{"compound": "CuAgGeS3", "space_group": "Cm, no. 8", "method": "PBE", "bulk modulus [GPa]": 60}
{"compound": "CeZnF6", "space_group": "R-3", "method": "r2SCAN+U", "bulk modulus [GPa]": 11}
{"compound": "Tl2TeI6", "space_group": "P21/c, no. 14", "method": "r2SCAN", "bulk modulus [GPa]": 12}
{"compound": "cristobalite-type BPO4", "space_group": "I-4", "expt.": "bulk modulus 56 GPa (powder, high-pressure X-ray diffraction)", "method": "PBEsol", "bulk modulus [GPa]": 56}
{"compound": "Cu2Ca", "space_group": "I4/mmm, no. 139", "method": "PBEsol", "bulk modulus [GPa]": 63}
{"compound": "vacancy-ordered double perovskite TiRb2Cl6", "space_group": "Fm-3m, no. 225", "method": "r2SCAN+rVV10", "bulk modulus [GPa]": 19}
{"compound": "tetragonal rutile SnO2", "system": "pressurized to 3 GPa", "expt.": "SnO2 (rutile, P42/mnm) at ambient pressure: bulk modulus 212.3 GPa", "method": "PBEsol", "bulk modulus [GPa]": 206}
{"compound": "GdSi", "space_group": "Pnma, no. 62", "method": "PBE", "bulk modulus [GPa]": 84}
{"compound": "Zr2RuPd", "space_group": "Fm-3m", "method": "PBE", "bulk modulus [GPa]": 159}
{"compound": "MnY2S4", "space_group": "Fd-3m, no. 227", "method": "r2SCAN", "bulk modulus [GPa]": 67}
{"compound": "TaNb2C3", "space_group": "P-3m1, no. 164", "method": "PET-OMAD-S (machine-learned potential)", "bulk modulus [GPa]": 281}
{"compound": "Ti2WZrC4", "space_group": "I-4m2, no. 119", "method": "PBEsol", "bulk modulus [GPa]": 290}